Simulation summary

Compound & Symmetry & Theory & Volume [Å³ per atom] & measured \\
\hline
hexagonal FeZr6As2 & P-62m, #189 & vdW-DF-cx & 18.9 & - \\
orthorhombic Bi3Au2CuCa6 & Immm, #71 & HISS & 27.5 & - \\
Cu2Sb-type FeMnAs & - & DFT-r2SCAN & 14.6 & volume = 14.00 Å³/atom (diffraction) \\
orthorhombic Co2YCaSi & Imm2, #44 & DFT-r2SCAN & 18.0 & - \\